First-principles data

According to DFT-r2SCAN, Ag1 Lu1 S2 (I41md) has a bulk elastic modulus of 74 GPa.
According to DFT-r2SCAN, Au2 Sb1 Sn1 (P4/mmm) has a bulk elastic modulus of 86 GPa.
At the DFT-r2SCAN level, ordered ScInTe1.5Se0.5 (R-3m) shows a bulk elastic modulus of 36 GPa.
According to SevenNet-0 (machine-learned potential), Co1 Ga4 Sc5 (P4/mmm) has a bulk elastic modulus of 76 GPa.
According to r²SCAN+rVV10, C6H16BrN (P21) has a bulk elastic modulus of 11 GPa.
According to r²SCAN+U, F8 Gd1 Li1 U1 (I-4) has a bulk elastic modulus of 56 GPa.
According to DFT-r2SCAN, ordered Ba0.5Ca0.5Ga2 (Imm2) has a bulk elastic modulus of 45 GPa.
At the DFT-r2SCAN level, Al4P2AsSb (P3m1) shows a bulk elastic modulus of 75 GPa.
When Ba2CaCu2HgO6 (Hg-1212, P4/mmm) is measured, the bulk modulus is 84 GPa (optimally doped). According to DFT-r2SCAN, Ba2CaCu2HgO6 (P4/mmm) has a bulk elastic modulus of 88 GPa.
At the DFT-r2SCAN level, AgCuGaF6 (C2/c) shows a bulk elastic modulus of 52 GPa.
At the r²SCAN+rVV10 level, Cl5 Cu1 Rb3 (Ibam) shows a bulk elastic modulus of 17 GPa.
According to DFT-r2SCAN, In3 Ir2 Y2 Zr1 (Amm2) has a bulk elastic modulus of 101 GPa.
At the DFT-r2SCAN level, Al6 Cu6 Sr1 (Immm) shows a bulk elastic modulus of 105 GPa.
According to r²SCAN+rVV10, Be4 Po1 Se3 (Pmm2) has a bulk elastic modulus of 72 GPa.
At the r²SCAN+rVV10 level, Br1 In1 Sb2 Se4 (C2/m) shows a bulk elastic modulus of 31 GPa.
According to DFT-r2SCAN, Ti4 Zn5 (I4/mmm) has a bulk elastic modulus of 110 GPa.
According to DFT-r2SCAN, Bi1 La1 O8 V2 (I-4m2) has a bulk elastic modulus of 118 GPa.
At the r²SCAN+rVV10 level, Cu1 Hg1 Se2 (I-42d) shows a bulk elastic modulus of 65 GPa.
According to DFT-r2SCAN, Ag12 In3 Mg1 (P4/mmm) has a bulk elastic modulus of 92 GPa.
According to DFT-PBEsol, RhSn (P213) has a bulk elastic modulus of 167 GPa.
At the DFT-PBEsol level, Ta3V3In2 (I4mm) shows a bulk elastic modulus of 157 GPa.
At the DFT (LDA) level, Ge2 La2 Se1 (R-3m) shows a bulk elastic modulus of 75 GPa.
Experiment gives PON (alloy, I-42d) a bulk modulus of 71 GPa (X-ray diffraction in a diamond anvil cell to 48 GPa). According to DFT-r2SCAN, PON (P1) has a bulk elastic modulus of 57 GPa.
At the DFT-r2SCAN level, B6 C1 (R-3m) shows a bulk elastic modulus of 221 GPa.